| compound | symmetry | system | experimental value | method | remark | result |
|---|---|---|---|---|---|---|
| manganese tetraphosphide | Cc, No. 9 | Se<sub>P</sub> defect, Wyckoff position 4a (0.2, 0.25, 0.44) | - | r2SCAN with HSE06 band edges | further charges may be stable | unpaired electrons (charge +1) 0.00; unpaired electrons (charge 0) 1 |
| CuGaSeS | I212121 | holes | - | r2SCAN+SOC | The undoped crystal's own electrons and holes change the coefficient by 10 μV/K or more up to 10¹⁸ per cm³ at 900 K, and the second set's often at heavier doping and lower temperature too. Those values hang on the gap, and on giving electrons and holes the same relaxation time. r2SCAN usually makes a gap too narrow. HSE06 gives these bands a gap of 1.72 eV | Seebeck coefficient at 900 K (doping 1e+18 per cm³) 577 μV/K; Seebeck coefficient at 900 K (doping 1e+19 per cm³) 544 μV/K; Seebeck coefficient at 900 K (doping 1e+20 per cm³) 351 μV/K; Seebeck coefficient at 900 K (doping 1e+21 per cm³) 176 μV/K |
| SrCu3Sn4O12 | Im-3 | - | - | r2SCAN+U | - | largest atomic moment 0.70 μB; magnetisation 0.15 T; lead of parallel spins over the best other order 1 meV per magnetic atom |
| Br5 Cs2 S1 U1 | I4mm, No. 107 | - | - | r2SCAN+U shifted to the HSE06 gap | - | refractive index at 589 nm (across c) 1.91; refractive index at 589 nm (along c) 2.05 |
| Ga2 O6 V1 Zn1 | C2/c, No. 15 | - | - | r2SCAN+U | - | quadrupole coupling size (Ga) 19.3 MHz; highest NQR line (Ga) 10.4 MHz; field gradient Vzz (V) 2.28 ×10²¹ V/m²; field gradient's asymmetry (V) 0.97; quadrupole coupling size (V) 2.87 MHz; highest NQR line (V) 0.553 MHz |
| Ac1 C2 Co1 | P4<sub>1</sub>, No. 76 | temperature: 600, bands: hse06, carriers: electrons, doping: 19 | - | perturbation theory (r2SCAN) | - | electronic permittivity, as AMSET was given it 23.6 |
| Pu1 Ru1 | Pm-3m, No. 221 | +2.4% uniaxial deformation along [110], cell otherwise fixed | - | DFT (r2SCAN) | doubtful | density of states within about 0.2 eV of the Fermi level 1.626 states/eV per atom; mean Fermi velocity 2.144 10⁵ m/s; spin polarisation near the Fermi level 66.95 %; largest spin moment on one atom 4.662 μB; energy relative to the unstrained cell 5.361 meV/atom; uniaxial stress, positive in tension 3.515 GPa |
| monoclinic hafnium oxide | P2<sub>1</sub>/c, No. 14 | Ta<sub>Hf</sub> defect | - | hybrid DFT (HSE06) | - | net spin moment (charge +1) 0 μB; net spin moment (charge 0) 1 μB; net spin moment (charge -1) 2 μB |
| interface of InAs<sub>0.1875</sub>P<sub>0.6875</sub>Sb<sub>0.125</sub> with AlSb<sub>0.875</sub>P<sub>0.125</sub>, pseudomorphic on InAs<sub>0.8125</sub>P<sub>0.1875</sub>(001) | - | - | - | HSE06+SOC | - | electron barrier from the first layer into the second 0.984 eV; hole barrier from the first layer into the second -0.242 eV; calculated first layer's gap 0.689 eV; calculated second layer's gap 1.432 eV |
| α-PbO2-type tin dioxide | Pbcn, No. 60 | - | SnO2 (Pbcn): band gap 3.74 eV (film, optical transmission) | hybrid DFT (HSE06) | - | calculated band gap 3.2 eV |
| Ag3 Ba2 S2 Se2 | I4/mmm, No. 139 | - | - | DFT (r2SCAN) | - | density of states within about 0.2 eV of the Fermi level 0.220 states/eV per atom |
| ordered CdS<sub>0.75</sub>Se<sub>0.25</sub> | R3m, No. 160 | - | - | DFT (r2SCAN) | - | formation energy -0.8 eV/atom |
| Co5 Ga6 Rh1 | Cmmm, No. 65 | - | - | DFT (r2SCAN) | - | nearest neighbours (Co–Ga) 2.45 Å; nearest neighbours (Rh–Ga) 2.53 Å |
| Sr2RhIr3Ga4 | P-4m2 | - | - | DFT (r2SCAN) | - | resistivity times mean free path along worst axis 45.1 ×10⁻¹⁶ Ω m² |
| monoclinic tungsten dioxide | - | - | - | r2SCAN+U | - | mean electron effective mass 1.60 m_e |
| Ag3 Y2 | I4/mmm, No. 139 | - | - | DFT (r2SCAN) | - | lattice constant a 3.664 Å; lattice constant c 16.64 Å; density 7.457 g/cm³; mean distance to the nearest neighbour 3.038 Å; mean distance from Y to its 14 nearest neighbours 3.302 Å |
| N1 Si1 Ta3 | Cmcm, No. 63 | - | - | DFT (r2SCAN) | - | interband ε2 (3 eV) 19; interband ε2 (5 eV) 11 |
| Au1 Bi1 O1 Te1 | Cmme, No. 67 | under 4.5 GPa | - | PBEsol+D3(BJ) | - | density of states within about 0.2 eV of the Fermi level 0.029 states/eV per atom |
| Co2 Hf2 Ir1 | P4/mbm, No. 127 | - | - | DFT (r2SCAN) | - | states at the Fermi level 0.73 per eV per atom |
| CaAl2Si2-type BaCd<sub>2</sub>As<sub>2</sub> | P-3m1, No. 164 | H<sub>i</sub> defect | - | r2SCAN, against HSE06's band edges | - | defect's donor level, below the conduction-band bottom 0.33 eV; defect's deepest level, from the nearer band edge 0.33 eV; defect's acceptor level, above the valence-band top 0.59 eV; formation energy of interstitial H⁺ at the valence-band top 1.03 eV |
| La1 Pd5 Y4 | P4/mmm, No. 123 | - | - | DFT (r2SCAN) | - | field gradient Vzz (La) -11.4 ×10²¹ V/m²; field gradient's asymmetry (La) 0.00; quadrupole coupling size (La) 57.0 MHz; highest NQR line (La) 12.2 MHz |
| C<sub>12</sub>H<sub>14</sub>Cl<sub>2</sub>N<sub>2</sub>OSZn | P-1, No. 2 | - | - | hybrid DFT (HSE06) | - | calculated band gap 3.9 eV |
| Ga5 Rh1 U1 | P4/mmm, No. 123 | - | - | DFT (LDA) | - | formation energy -0.4 eV/atom |
| Bi1 Ca2 O6 V1 | Cmc2<sub>1</sub>, No. 36 | T = 300 K | - | DFT (r2SCAN) | - | lattice thermal conductivity 1.7 W/(m K); isotopically pure lattice thermal conductivity 1.7 W/(m K); lattice thermal conductivity in 100 nm grains 1.4 W/(m K); lattice thermal diffusivity 0.78 mm²/s; isochoric heat capacity 2.21 MJ/(m³ K); heat capacity weighted anharmonic linewidth percent of frequency 3.8 |